Task: estimate the DFT-r2SCAN result for Zr6FeGe2 [No. 189].
Answer: magnetisation 0.19 T and spin polarisation at Fermi level -9 %

Task: estimate the DFT-r2SCAN result for K2Mg2Si2O7 [No. 162] (at 300 K).
Answer: lattice thermal conductivity within one 100 nm grain (a) 4.5 W/(m K), lattice thermal conductivity within one 100 nm grain (b) 4.5 W/(m K) and lattice thermal conductivity within one 100 nm grain (c) 6.7 W/(m K)

Task: estimate the DFT-HSE06 result for Rb2KCdF6 [No. 14].
Answer: calculated band gap 0.43 eV

Q: What does r²SCAN+U give for TlNp2Cl7 [No. 12]?
A: The magnetisation is 0.28 T.

Task: estimate the DFT-r2SCAN result for V4GaC3 [No. 194].
Answer: resistivity rise at 300 K 0.46 % per K, resistivity at 77 K 2.2 μΩ cm, resistivity of 8nm wire along best of three axes at 300 K 41 μΩ cm, current weighted mean free path at 300 K 6.9 nm, Drude lifetime at 300 K 22 fs and electronic thermal conductivity by Wiedemann Franz at 300 K 22 W/(m K)

Q: What does r²SCAN+rVV10 give for HfPSe [No. 129]?
A: The field gradient Vzz (Se) is -2.19 ×10²¹ V/m² and the field gradient's asymmetry (Se) is 0.00.

Q: What does r²SCAN+rVV10 give for Ba4Pt [No. 10]?
A: The volume is 52.4 Å³/atom.

Task: estimate the DFT-r2SCAN result for Cd2ZnSeTe2 [No. 119] (+2.4% shear strain between [001] and [100]).
Answer: energy relative to the unstrained cell 1.326 meV/atom and shear stress 0.575 GPa

Task: estimate the DFT-PBEsol result for CdNbPt2 [P4/mmm] (remark: doubtful).
Answer: mean Fermi velocity 6.265 10⁵ m/s

Q: What does PET-OMat-S (machine-learned potential) give for a neutral vacant phosphorus site (site 2 of 3) in InAl5P3As3 [No. 156] (36-atom cell, from the pure elements)?
A: The formation energy is 1.69 eV.

Q: What does DFT-r2SCAN give for Pt(PO4)(OH) [P-1]?
A: The field gradient Vzz (H) is 2.99 ×10²¹ V/m², the field gradient's asymmetry (H) is 0.17, the quadrupole coupling size (H) is 0.206 MHz, the highest NQR line (H) is 0.164 MHz, the field gradient Vzz (P) is 1.85 ×10²¹ V/m² and the field gradient's asymmetry (P) is 0.34.

Task: estimate the r²SCAN+U+rVV10 result for MoOF3 [No. 8] (at 300 K).
Answer: median free path (heat carriers) 10 nm, median speed (heat carriers) 3.1 km/s and median lifetime (heat carriers) 3.0 ps

Task: estimate the r²SCAN+rVV10 with HSE06 band edges result for a magnesium atom occupying an aluminum lattice site in Al2SiTe [No. 122] (remark: further charges may be stable).
Answer: transition level above valence band (0/-1) 0.52 eV and transition level below conduction band (0/-1) 1.06 eV

Task: estimate the DFT-r2SCAN result for RbAg5 [P6/mmm].
Answer: volume 22.5 Å³/atom

Task: estimate the DFT-r2SCAN result for La2Co [No. 2].
Answer: formation energy 0.00 eV/atom

Q: What does M06-HF give for BaCu2Se2 [Pnma]?
A: The calculated smallest direct gap is 6.973 eV and the median energy of the optical transitions is 11.43 eV.
Experimentally, it has a band gap of 1.63 eV (diffuse reflectance).

Task: estimate the DFT-HSE06 result for TiFeRh6 [No. 123].
Answer: calculated band gap 0.00 eV

Q: What does r²SCAN+rVV10 give for C5H5NOS [No. 33]?
A: The nearest neighbours (C–H) is 1.08 Å, the nearest neighbours (C–O) is 1.23 Å, the nearest neighbours (C–N) is 1.31 Å, the nearest neighbours (C–C) is 1.39 Å and the nearest neighbours (C–S) is 1.71 Å.

Q: What does r²SCAN with HSE06 band edges give for Al on Ge's site in MgGe2O5 [P-1] (site 1b at 0 0 0.5) (remark: further charges may be stable)?
A: The emission width at 300 K (electron capture at charge 0) is 0.72 eV.

Q: What does DFT-HSE06 give for Mg6GaO8 [No. 225]?
A: The calculated gap of one spin is 6.71 eV.

Task: estimate the r²SCAN+rVV10 result for Ag2MgSnSe4 [No. 121].
Answer: mean Bader basin volume (Ag) 23.7 Å³, mean Bader basin volume (Mg) 7.1 Å³, mean Bader basin volume (Sn) 21.6 Å³ and mean Bader basin volume (Se) 34.9 Å³

Q: What does PET-OMat-S (machine-learned potential) give for Zr4TiZn [No. 123]?
A: The bulk modulus is 89 GPa.

Q: What does DFT-r2SCAN give for Mn2RhSe4 [No. 8]?
A: The field gradient Vzz (Rh) is 2.22 ×10²¹ V/m² and the field gradient's asymmetry (Rh) is 0.49.

Q: What does optB86b-vdW give for chalcopyrite MgSiP2?
A: The calculated least direct gap is 1.34 eV.
When it is measured, the band gap is 2.03 eV (chalcopyrite).

Q: What does r²SCAN with HSE06 band edges give for a copper-on-indium antisite defect in CuHg2InS4 [No. 31] (in the growth that favours it most) (remark: further charges may be stable)?
A: The formation energy with Fermi level at valence band top (charge -1) is 1.09 eV and the formation energy with Fermi level at valence band top (charge -2) is 2.03 eV.

Task: estimate the DFT-r2SCAN result for BaBi2Nb2O9 [No. 36].
Answer: mean Bader charge (Ba) 1.58 e, mean Bader charge (Bi) 1.97 e, mean Bader charge (Nb) 2.84 e and mean Bader charge (O) -1.25 e

Task: estimate the r²SCAN+rVV10 result for P2_1/c MoO2(010) on P2_12_12_1 BaSiO3(001) (remark: this method failed a lab check: work of separation).
Answer: work of separation 0.85 J/m²

Q: What does r²SCAN with HSE06's shift give for glassy 53HfO2-47MgO (mol%) (remark: a learned potential made the glass)?
A: The calculated Tauc gap is 5.528 eV and the refractive index at 633 nm is 1.943.

Q: What does DFT-r2SCAN give for Ba2Bi2O5 [No. 14] (at 300 K)?
A: The cubic forces at classical thermal displacements percent of harmonic is 19, the four phonon percent of heat carrying phonons scattering is 14 and the tunnelling percent of conductivity is 32.

Task: estimate the DFT-r2SCAN result for Rh2PdSi [No. 123].
Answer: field gradient Vzz (Si) -1.54 ×10²¹ V/m² and field gradient's asymmetry (Si) 0.00

Task: estimate the DFT-r2SCAN result for BaCa3Pd [Pm-3m].
Answer: field gradient Vzz (Ba) 0.00 ×10²¹ V/m² and field gradient Vzz (Pd) 0.00 ×10²¹ V/m²

Task: estimate the DFT-r2SCAN result for Rh3AgIn4 [R-3m].
Answer: field gradient Vzz (Ag) 1.13 ×10²¹ V/m² and field gradient's asymmetry (Ag) 0.00